First-principles data

formula	space group	system	measured	theory	remark	result
YZrPd4Al2	P-6m2	-	-	r2SCAN	-	interband part of Im ε(ω) at a photon energy of 0.5 eV 86; interband part of Im ε(ω) at a photon energy of 0.75 eV 33; interband part of Im ε(ω) at a photon energy of 1 eV 19; interband part of Im ε(ω) at a photon energy of 1.25 eV 16; interband part of Im ε(ω) at a photon energy of 1.5 eV 11; interband part of Im ε(ω) at a photon energy of 2 eV 8.9
ordered Ga0.5Al0.5Ge0.5Si0.5As	P6_3mc	(11-20) surface plane	-	r2SCAN+rVV10	-	surface ionisation energy 5.24 eV
NiIr3	Imm2	-	-	r2SCAN	-	logarithmic derivative of the magnetic moment with respect to volume 1.23; hydrostatic bulk modulus 322 GPa
NdScO3	Pnma	on the r2SCAN structure	NdScO3 (Pnma): band gap = 5.52 eV (film, ellipsometry)	r2SCANh	4f levels left out	computed minimum direct band gap 5.86 eV
PbTiTaO6	P-31c	-	-	HSE06	-	computed fundamental gap including spin–orbit effects 0.00 eV
Na2NiPd2O6	C2/m	-	-	r2SCAN+U shifted to the HSE06 gap	-	refractive index n for 589 nm light polarised normal to (001) 2.25; refractive index along the b axis at 589 nm 2.69; refractive index n_a at 589 nm 2.71
Fm-3m NaCl(110) on P42/mnm ZnF2(110), fit 2	-	-	-	r2SCAN+rVV10	-	work of separation (WoS) 0.521 J/m2; shortest interatomic distance across the interface 2.30 Å; dipole potential step across the interface -1.14 eV
Co12Pt17	I-43m	-	-	r2SCAN	-	net magnetic moment μ 1.10 μ_B/atom
La2Pd6Sb	C2/m	-	-	r2SCAN	-	unscreened Drude plasma frequency ħω_p 2.89 eV; minimum unscreened plasma energy over polarizations 2.57 eV; lowest plasmon energy 10.39 eV; solar absorptance α_s (opaque) 47 %; luminous transmittance of a 10 nm thick film 30 %; hyperbolic window width 0.00 eV
Ru2Rh3	C2/m	-	-	r2SCAN	-	interband part of Im ε(ω) at a photon energy of 3 eV 19; interband part of Im ε(ω) at a photon energy of 5 eV 3.9
Sr4MnAs4	P42/nmc	-	-	r2SCAN + SOC	-	magnetocrystalline anisotropy K 0.39 MJ/m³; magnetic anisotropy energy (MAE) 0.63 meV per magnetic atom; spin magnetization 0.13 T
In8N5P3	P3m1	-	-	PET-OMat-S (machine-learned potential)	-	G_VRH 36.10 GPa; Young's modulus (Voigt–Reuss–Hill average) 94.77 GPa; elastic stiffness coefficient c11 130.9 GPa; elastic stiffness coefficient c12 55.76 GPa; elastic stiffness coefficient c13 58.95 GPa; elastic stiffness coefficient c33 151.0 GPa
Ca3AgSi3	C2/m	-	-	r2SCAN	-	C11 104 GPa; C12 34.7 GPa; C13 31.2 GPa; C22 125 GPa; C23 24.4 GPa; C33 118 GPa
CuTi8N4	C2/m	-	-	r2SCAN	-	bulk resistivity times mean free path along the axis where the product is largest 39.3 ×10⁻¹⁶ Ω m²
ordered Mg0.25Zn0.75Ag	P4/mmm	-	-	r2SCAN	-	spectral reflectance R(λ) at 450 nm 59 %; spectral reflectance R(λ) at 550 nm 56 %; spectral reflectance R(λ) at 633 nm 80 %; spectral reflectance R(λ) at 650 nm 86 %
Ag12Au3Ga	P4/mmm	-	-	r2SCAN	-	Ag 4d projected DOS at the Fermi level (states/eV per Ag atom) 0.046; Au 5d projected DOS at the Fermi level (states/eV per Au atom) 0.064; Ga 4s projected DOS at the Fermi level (states/eV per Ga atom) 0.10; Ga 4p projected DOS at the Fermi level (states/eV per Ga atom) 0.53